Computed values

According to r2SCAN, Sc6Fe2In (Immm) has a volume of 21.0 Å³/atom.
At the MACE-MPA-0 (machine-learned potential) level, Ba1 Ca1 O4 (Cmmm, no. 65) (superlattice with a 1 + 1 repeat) shows a volume of 15.4 Å³/atom.
At the r2SCAN level, Ca1 Sn1 Zn1 (P6_3mc, no. 186) shows a volume of 23.6 Å³/atom. Experiment gives it a volume of 23.86 Å³/atom (diffraction).
According to PBEsol, Ag2 Co1 Si1 Te4 (I-42m, no. 121) (ε_biax = +0.8% in the (001) plane) has a volume of 27.6 Å³/atom.
At the PBEsol level, Cd1 Mg1 O3 Zn1 (P3m1, no. 156) (ε_biax = -1.5% in the (0001) plane) shows a volume of 13.0 Å³/atom.
At the PET-OMAD-S (machine-learned potential) level, Si5C (I-4m2) (+2.25% biaxial strain in the (001) plane) shows a volume of 16.8 Å³/atom.
At the r2SCAN level, MnNpSe3 (Cmcm) shows a volume of 23.0 Å³/atom.
According to r2SCAN, huntite-type YSc3(BO3)4 has a volume of 10.8 Å³/atom.
At the r2SCAN level, Ba2 Pt4 Sn1 Zn3 (P-4m2, no. 115) shows a volume of 21.5 Å³/atom.
At the r²SCAN+rVV10 level, Br2 Ca4 Te3 (C2/m, no. 12) shows a volume of 33.4 Å³/atom.
At the HSE06+D3 level, C1 O1 Se1 (R3m, no. 160) (ε_biax = +3% in the (10-10) plane) shows a volume of 26.8 Å³/atom.
According to r²SCAN+rVV10, KCmNb6Cl18 (R3) has a volume of 24.3 Å³/atom.
According to r2SCAN, PbP7 (P21/c) has a volume of 22.5 Å³/atom.
At the r2SCAN level, Cu2 Nb3 Sn2 (P4/mmm, no. 123) shows a volume of 18.9 Å³/atom.
At the r2SCAN level, 4H-Si (P63/mmc) shows a volume of 20.1 Å³/atom. Experiment gives Si (Fd-3m) a volume of 20.02 Å³/atom (300 K, diffraction).
At the MS-PBEl level, magnesium tetraboride (Pnma, no. 62) (ε_biax = +2.4% in the (001) plane) shows a volume of 9.3 Å³/atom. In the lab, unstrained MgB4 (Pnma) shows a volume of 9.04 Å³/atom (diffraction).